Reported measurements

EuGe3Pt (I4mm, 10 atoms per cell, 293 K, diffraction) | experimental | unit-cell volume 200.5 Å³, or 20.05 Å³ per atom
Zr (hcp, P63/mmc, 2 atoms per cell, polycrystal, 97.6% purity, textured) | experimental | unit-cell volume 46.53 Å³, or 23.27 Å³ per atom